Computed values

Compound, Space group, Case, expt., Functional, Result
Ta2W3, "R-3m, rhombohedral", -, -, r²SCAN, "density of states within about 0.2 eV of the Fermi energy 0.393 states/eV per atom; direction-averaged Drude plasma frequency 5.904 eV; intraband plasma energy for polarisation parallel to the basal plane 6.124 eV; bare c-axis plasma frequency ω_p,c 5.439 eV; direction-averaged ρλ 11.25 10⁻¹⁶ Ω m²; ρ_0λ within the basal plane 10.57 10⁻¹⁶ Ω m²"
YPd2Be2, "I4/mmm, tetragonal", -, -, r²SCAN, theoretical density 7.00 g/cm3; Fermi-level density of states 0.451 per eV per atom
zinc blende gallium monoarsenide, -, -, bulk modulus = 75 GPa (cubic), PET-OMat-S+D3(BJ) (machine-learned potential), bulk modulus 66 GPa
HfSnO3, "R3m, rhombohedral", -, -, HSE06, computed smallest direct gap 3.74 eV
KYTi2O6, Pmc21, -, -, r2SCAN+U, average volume per atom 12 Å³/atom
face-centered cubic gold(001) surface, -, 8.2 Å film, "bulk Au (Fm-3m): band gap = 0 eV (a metal, no gap)", PBE+SOC, computed band gap E_g 0.0 eV
KLaPd4, "F-43m, cubic", -, -, r²SCAN, net magnetization 0.0 Bohr magnetons per atom
TlSBr7, "R3, rhombohedral", -, -, r2SCAN+rVV10, net magnetization 0.0 Bohr magnetons per atom
ScCu2Tl, "Fm-3m, cubic", -, -, r²SCAN, theoretical density 9.50 g/cm3; energy relative to competing phases 61 meV/atom; cohesion energy 3.63 eV per atom; Fermi-level density of states 0.33 per eV per atom
Ruddlesden-Popper Sr2HfO4, I4/mmm, -, -, HSE06, theoretical density 6.51 g/cm3
SrAuSn3, "I4mm, tetragonal", -, -, r²SCAN, computed band gap E_g 0.0 eV
LaNiGe, "P213, cubic", -, -, r2SCAN+rVV10, theoretical density 7.19 g/cm3; energy relative to competing phases 37 meV/atom; cohesion energy 5.13 eV per atom; Fermi-level density of states 0.72 per eV per atom
Hg4O2BrF, Cc, -, -, HSE06, computed smallest direct gap 2.83 eV
zinc-blende AlAs, F-43m, -, volume = 22.67 Å³/atom (diffraction), GGA-PBEsol, average volume per atom 23 Å³/atom
DyRuB4, "Cmmm, orthorhombic", -, -, GGA-PBE, ΔE_f -0.6 eV per atom
ordered Ga0.5Al0.5P, "P3m1, trigonal", at 4 GPa, -, GGA-PBEsol, "frequency of the lowest Γ-point optical mode (negative values denote imaginary frequencies) 79.59 cm-1; directionally averaged lattice thermal conductivity κ_L at room temperature 52.41 W m⁻¹ K⁻¹; κ_lat ⊥ c at room temperature 56.84 W m⁻¹ K⁻¹; c-axis lattice thermal conductivity at room temperature 43.57 W m⁻¹ K⁻¹; isotopically pure lattice thermal conductivity κ_pure at room temperature, averaged over x, y and z 53.83 W m⁻¹ K⁻¹"